| compound | symmetry | case | theory | remark | result | measured |
|---|---|---|---|---|---|---|
| Ti3AlN | Pm-3m | - | r2SCAN meta-GGA | - | states at the Fermi level 0.78 per eV per atom | - |
| PbSn3Se4 | Cmmm | - | r²SCAN+rVV10 | - | interband ε2 (0.5 eV) 12; interband ε2 (0.75 eV) 12; interband ε2 (1 eV) 14; interband ε2 (1.25 eV) 19; interband ε2 (1.5 eV) 22; interband ε2 (2 eV) 39 | - |
| amorphous Ti/Ta-doped Al2O3 (13 cation % Ti and 5 cation % Ta) | - | - | r²SCAN+rVV10 | a learned potential made the glass; this method failed its lab check; its conductivities tend to be low | Allen-Feldman thermal conductivity at 300 K 1.36 W/(m K); thermal diffusivity at 300 K 0.540 mm²/s | - |
| NaLa2Al3Hf2O12 | I41/acd | - | r²SCAN+U, at the ground state's structure | - | estimated depth of Ce³⁺'s 5d level below the conduction band 0.52 eV | - |
| CrTeSe4 | P2/m | - | r²SCAN+rVV10 | - | rms displacement along one axis at 0 K (Cr) 0.043 Å; rms displacement along one axis at 0 K (Te) 0.038 Å; rms displacement along one axis at 0 K (Se) 0.043 Å | - |
| ZrH2(101)/ZnF2(101) junction | - | - | r²SCAN+rVV10 | - | shortest distance across 2.10 Å; interface dipole -1.48 eV | - |
| cubic AlSb | - | - | LAK | without LO-TO splitting | highest zone-center phonon frequency 317 cm-1 | highest zone-centre phonon 319 cm⁻¹ (infrared reststrahlen reflectivity) |
| Ti2CuSi2 | C2/m | - | r2SCAN meta-GGA | - | permittivity at 633 nm (ε1) 3.4; permittivity at 633 nm (ε2) 19 | - |
| triclinic BiNiO3 | - | (-112)-oriented surface, 2 O termination above 2 O and O | r²SCAN+U | - | empty surface states below conduction bottom 0.26 eV; tensile surface stress averaged over directions 1.7 N/m | - |
| MgCl2(0001)/Ag2BaS2(0001) junction | - | - | r²SCAN+rVV10 | - | work of separation 0.281 J/m²; shortest distance across 3.13 Å; interface dipole -0.425 eV | - |
| ZrCu4Al | F-43m | Cd substituting for Al, 12.5% Cd | r2SCAN meta-GGA | - | density of states within about 0.4 eV of the Fermi level 0.493 states/eV per atom | - |
| BaLa2Te4 | Cmcm | - | r²SCAN+rVV10 | has imaginary modes; without LO-TO splitting | highest zone-center phonon frequency 161 cm-1 | - |
| ZnSe(100)/BaMg2Sb2(0001) junction | - | - | r²SCAN+rVV10 | - | work of separation 0.85 J/m²; shortest distance across 2.58 Å; interface dipole 0.68 eV | - |
| CaBiTaO5 | P21/c | - | r²SCANh, of the electrons alone, at long wavelengths | - | refractive index 2.222; birefringence 0.146 | - |
| CsCl-type PdCu | - | -1% isotropic strain within the (111) plane | GGA-PBEsol | - | density of states within about 0.2 eV of the Fermi level 0.965 states/eV per atom; mean Fermi velocity 3.163 10⁵ m/s; energy relative to the unstrained cell 2.973 meV/atom; mean in-plane stress, positive in tension -3.724 GPa | - |
| La2PtZn3 | Pmm2 | - | r2SCAN meta-GGA | - | states at Fermi level with spin-orbit coupling 0.66 per eV per atom; cohesive energy with spin-orbit coupling 3.54 eV/atom | - |